Simulation summary

Compound  Space group  Case  Method  Calculated band gap [eV]  measured
YCd2SbO6  R3, No. 146  -  DD-r2SCANH  4.51  -
Na3VB6O13  P2_12_12_1, No. 19  on the r2SCAN structure  r2SCAN0  6.22  -
Rb2NaPBr6  Fm-3m, No. 225  -  HSE06  2.79  -
ordered Sc0.5Ga0.5N  Pmm2, No. 25  on the lattice of ScInN2  HISS  2.35  -
Ba2AgIn7  P-4m2  -  r2SCAN  0.00  -
Ca2MgScAlSiO8  P2_1/m, No. 11  -  HSE06  6.39  -
AgGa3As2S2  P-4m2, No. 115  -  optB88-vdW  0.00  -
InSnSiN3  Cc, No. 9  -  r2SCAN+rVV10  0.71  -
Mg4MnTe4Se  Cm, No. 8  -  HSE06  3.05  -
FeCo3Pd3  Imm2, No. 44  at 12 GPa  r2SCAN  0.00  -
ordered Mg0.5Cd0.25Hg0.25Te  I-4, No. 82  -1.5% biaxial strain in the (001) plane  HSE06  1.93  -
GaAl2P2Sb  Imm2, No. 44  on the lattice of GaAl2P2As  HSE06  1.41  -
PtGaAlO5  C2/m, No. 12  -  r2SCAN  2.25  -
Cs2SeS2  Cmc2_1, No. 36  -3% uniaxial strain along [001]  M06-2X  4.44  -
CoNi2(001) surface  I4_1/amd, No. 141  10.3 Å film  PBEsol  0.00  -
ordered inverse spinel magnesium indium oxide  P4_122, No. 91  -  HSE06  3.05  -
ordered In0.5Ga0.5Te0.5S0.5  Pm, No. 6  Pm order with 0% unlike pairs  evGW0@PBEsol  0.93  -
BeMgSnSiP4  I-4  -  r2SCAN  1.35  -
LaCu2Ga2  P4/nmm  -  r2SCAN  0.00  -
MgHfF6  R-3, No. 148  -  HSE06  9.91  -
ordered Mg0.5Cd0.5SnP2  I-4, No. 82  -  HSE06  1.72  -
MnFe5GeGa  Amm2, No. 38  +0.5% uniaxial strain along [010]  PBEsol  0.00  -
SrAl  Cmcm, No. 63  -  r2SCAN  0.00  -
BaMg3Ga2  C2/m, No. 12  -  r2SCAN  0.00  -
LaY2B6  R-3m, No. 166  +2% biaxial strain in the (0001) plane  HSE06  0.00  -
CuInSn  P4_2/mmc, No. 131  -  HISS+SOC  0.00  -
Ti3Cu4  I4/mmm, No. 139  +0.5% uniaxial strain along [001]  PBEsol+DMFT  0.00  -
HoAs2O4Cl  P4/mmm, No. 123  -  PBEsol  0.00  -
Cs2ZnSn3Se8  P212121  on the r2SCAN+rVV10 structure  r2SCANh  2.07  band gap = 2.12 eV (orthorhombic)
NaIn2CrF6  Fm-3m  -  HSE06  3.66  -
nickel phosphorus trisulfide  C2/m, No. 12  -  rVV10  0.67  band gap = 1.6 eV
Ba2SrAl2As4  C2/m, No. 12  -  r2SCAN+D3(BJ)-ATM  0.53  -